tetragonal magnesium ferrite (MgFe2O4) (I41/amd), -0.8% uniaxial strain along [100] by PBEsol → net spin moment 0.0 μB/atom [measured: unstrained MgFe2O4 (spinel, Fd-3m): saturation moment per atom = 0.157 μB]
HoIn3 (Pm-3m) by PBEsol, fully quasi-harmonic → mean linear thermal expansion coefficient at 300 K (full QHA, PBEsol) 19.7 10⁻⁶/K
rocksalt magnesium oxide, -1% biaxial strain in the (110) plane by PBE+D3 (remark: doubtful) → mean atomic volume 9 Å³ per atom [measured: unstrained MgO (Fm-3m): volume = 9.35 Å³/atom (300 K, diffraction)]
rhombohedral Nb3Li2S6 (R3m) by r2SCAN → density 4.28 g/cm3, energy relative to competing phases 28 meV atom⁻¹, atomisation energy per atom 5.08 eV atom⁻¹, DOS at the Fermi level 0.28 per eV per atom